DFT results

formula	symmetry	case	theory	result	observed
NbZrCN	I4$_1$md	-	r²SCAN	density of states within about 0.2 eV of the Fermi level 0.305 states/eV per atom	-
Re$_3$Ag$_5$O$_{12}$	P1	no spin	r²SCAN	energy of formation -1.2 eV/atom	-
BiSrO$_2$Br	P2$_1$/m	-	r²SCAN with spin-orbit coupling	spin splitting at the valence edge in r2SCAN 0.000 meV; Rashba coefficient of the valence edge in r2SCAN 0.00 eV Å; spin splitting at the conduction edge in r2SCAN 0.000 meV; Rashba coefficient of the conduction edge in r2SCAN 0.00 eV Å; valley splitting of the valence edge in r2SCAN 0.000 meV	-
rocksalt TaC	Fm$\bar{3}$m	-	GGA-PBEsol	Drude plasma energy (mean over directions) 8.293 eV; resistivity times mean free path, ρλ (mean over directions) 6.962 10⁻¹⁶ Ω m²	plasma energy = 7.9 eV (fit to optical phase data)
ScS	-	(110)-oriented film, about 11 Å thick, with Lu for the outermost Sc	optB88-vdW	density of states within about 0.2 eV of the Fermi level 0.589 states/eV per atom	-
Sc$_5$N$_4$S	R$\bar{3}$m	-	GGA-PBEsol	resistivity at 300 K of a square wire 8 nm wide 39.2 μΩ cm	-
hexagonal close-packed Mg	-	-	PET-OMAD-S (machine-learned potential)	elastic constant C44 18.29 GPa; highest zone-centre vibration of the computed cell 250.6 cm⁻¹; Poisson's ratio (Hill average) 0.266; longitudinal speed of sound in a polycrystal 5.854 km/s; transverse speed of sound in a polycrystal 3.303 km/s; elastic Debye temperature 388.0 K	C44 = 16.3 GPa (hexagonal, single crystal, 298 K, adiabatic), Poisson's ratio = 0.291, longitudinal speed of sound = 5823 m/s (293 K), transverse speed of sound = 3.05 km/s (polycrystal, 295 K), Debye temperature = 320 K (calorimetric, from Cv measurements)
double perovskite Ba2MgWO6	Fm-3m	-	G0W0 from r²SCAN	least direct gap by G0W0 from r2SCAN 4.84 eV; excess of the least direct gap over the band gap by G0W0 from r2SCAN 0.06 eV	-